Simulation summary

intermetallic MgTiCo2 in No. 123 / r²SCAN / antiferromagnetic transition temperature: 501 K / T_ord (mean field): 636 K / Curie–Weiss temperature: -106 K / lowest magnon velocity: 67 km/s
HfCrCo in Imma / r²SCAN (remark: With all its spins parallel, the crystal lies 117 meV per spin above this order in r2SCAN, which is far less than in the model. So its spins don't follow the model, and none of these values can be relied on) / antiferromagnetic transition temperature: 1080 K / T_ord (mean field): 1770 K / Curie–Weiss temperature: -355 K / spin-wave bandwidth: 462 meV / fastest spin-wave speed: 96 km/s / lowest magnon velocity: 64 km/s
barium manganese tantalum oxide Ba3Mn2TaO9 in No. 12 / r2SCAN+U / antiferromagnetic transition temperature: 195 K / T_ord (mean field): 1090 K / Curie–Weiss temperature: 809 K / spin-wave bandwidth: 301 meV / fastest spin-wave speed: 16 km/s
lithium iron iodide Li2FeI4 in No. 111 / r2SCAN+U+rVV10 / antiferromagnetic transition temperature: 1.4 K / T_ord (mean field): 2.9 K / Curie–Weiss temperature: -7.0 K / spin-wave bandwidth: 0.64 meV
Mn1 Po4 Sn1 Tl2 in No. 121 / r2SCAN+rVV10 / antiferromagnetic transition temperature: 28 K / T_ord (mean field): 46 K / Curie–Weiss temperature: -102 K / spin-wave bandwidth: 6.7 meV / fastest spin-wave speed: 4.3 km/s
manganese hafnium tin oxide MnHfSnO6 in No. 102 / r2SCAN+U / antiferromagnetic transition temperature: 11 K / T_ord (mean field): 16 K / Curie–Weiss temperature: 11 K / spin-wave bandwidth: 4.6 meV / fastest spin-wave speed: 0.52 km/s / lowest magnon velocity: 0.43 km/s
copper vanadium oxide Cu2V2O7 in No. 12 / r2SCAN+U / antiferromagnetic transition temperature: 16 K / T_ord (mean field): 28 K / Curie–Weiss temperature: -18 K / spin-wave bandwidth: 15 meV / fastest spin-wave speed: 9.2 km/s; vs lab value: Cu2V2O7 (Fdd2): Néel temperature 35 K (from the magnetisation, on a polycrystal)
copper magnesium oxide CuMgO2 in No. 141 / r²SCAN / antiferromagnetic transition temperature: 186 K / T_ord (mean field): 353 K / Curie–Weiss temperature: -176 K / spin-wave bandwidth: 332 meV / fastest spin-wave speed: 120 km/s
C10H14MnO9 in No. 2 / r2SCAN+rVV10 / antiferromagnetic transition temperature: 2.8 K / T_ord (mean field): 19 K / Curie–Weiss temperature: -11 K / spin-wave bandwidth: 2.0 meV / fastest spin-wave speed: 1.4 km/s
strontium hafnium vanadium oxide Sr2HfVO6 in No. 12 / r2SCAN+U / antiferromagnetic transition temperature: 23 K / T_ord (mean field): 36 K / Curie–Weiss temperature: -28 K / spin-wave bandwidth: 21 meV / fastest spin-wave speed: 11 km/s / lowest magnon velocity: 2.2 km/s
BaCoF5 in C2/m / r2SCAN+U / antiferromagnetic transition temperature: 28 K / T_ord (mean field): 217 K / Curie–Weiss temperature: -217 K / spin-wave bandwidth: 28 meV / fastest spin-wave speed: 17 km/s
intermetallic HfTi4Ir in No. 12 / r²SCAN / antiferromagnetic transition temperature: 63 K / T_ord (mean field): 91 K / spin-wave bandwidth: 173 meV
rhombohedral perovskite LaCuO3 / r²SCAN (remark: With all its spins parallel, the crystal lies 90 meV per spin above this order in r2SCAN, which is far less than in the model. So its spins don't follow the model, and none of these values can be relied on) / antiferromagnetic transition temperature: 718 K / T_ord (mean field): 930 K / Curie–Weiss temperature: -781 K / spin-wave bandwidth: 543 meV / fastest spin-wave speed: 190 km/s
Cr1 Fr1 P2 S7 in No. 5 / r2SCAN+rVV10 / antiferromagnetic transition temperature: 8.5 K / T_ord (mean field): 24 K / Curie–Weiss temperature: -31 K / spin-wave bandwidth: 4.7 meV / fastest spin-wave speed: 3.4 km/s
sodium zirconium vanadium fluoride NaZr2VF11 in No. 12 / r2SCAN+U / antiferromagnetic transition temperature: 1.8 K / T_ord (mean field): 3.2 K / Curie–Weiss temperature: -3.5 K / spin-wave bandwidth: 0.57 meV / fastest spin-wave speed: 0.40 km/s / lowest magnon velocity: 0.11 km/s
intermetallic NbCoCuAl in No. 216 / r²SCAN / antiferromagnetic transition temperature: 82 K / T_ord (mean field): 126 K / Curie–Weiss temperature: -333 K / spin-wave bandwidth: 93 meV